DFT results

- hexagonal MoTe2 (P-6m2): HSE06 + spin-orbit coupling undoped Seebeck coefficient with scattering by density of states (600 K) 102 μV/K, undoped Seebeck coefficient with scattering by density of states (900 K) 45 μV/K
- monoclinic La2RhGe2 (C2/m): r2SCAN energy of formation -0.93 eV per atom
- cubic Sc3Cu2ZnN (Fd-3m): r2SCAN volume 14.7 Å³ per atom
- Sc3CoCu2 (Cmmm): r2SCAN + spin-orbit coupling orbital moments (spins along c, Co) 0.046 μB, orbital moments (spins along c, Cu) -0.002 μB, orbital moments (spins along b, Co) 0.044 μB, orbital moments (spins along b, Cu) -0.001 μB
- hexagonal Zr5Pb3Te (P63/mcm): r2SCAN energy of formation -0.49 eV per atom
- orthorhombic ScIn2Al2N5 (Imm2), lead replacing aluminum, 1 out of 10: r2SCAN+rVV10 substitution energy 5.39 eV
- tetragonal AgPbOBr (P4/nmm): r2SCAN+rVV10 shifted to the HSE06 gap refractive index at 589 nm (across c) 2.24, refractive index at 589 nm (along c) 2.00
- Se2Te (C2): EV93 (remark: doubtful) onset of strong absorption (10 per μm) 0.896 eV
- orthorhombic NiSi3 (Cmcm): r2SCAN energy of formation -0.05 eV per atom
- CaTiSeO6 (P-31m): LAK density of states within about 0.4 eV of the Fermi level 0.409 states/eV per atom, spin polarisation near the Fermi level -52.56 %, largest spin moment on one atom 0.173 μB
- tetragonal TiAlN2(001) [rock salt (100)]/tetragonal TeO2(101): r2SCAN+rVV10 with HSE06 band edges (remark: this method failed a lab check: a barrier's change between two metals on one substrate) electron barrier 0.727 eV, hole barrier 3.40 eV
- monoclinic Ba2Si (P21/c): the learned potential PET-MAD, at its own relaxed structure and not DFT's volume in a learned potential, at its own relaxed structure 41.80 Å³ per atom, formation energy in a learned potential, at its own relaxed structures -0.398 eV per atom, energy above rivals in a learned potential, at its own relaxed structures 59 meV per atom [measured: Ba2Si (Pnma): formation enthalpy -107 kJ/mol (powder, Knudsen effusion vapour pressures)]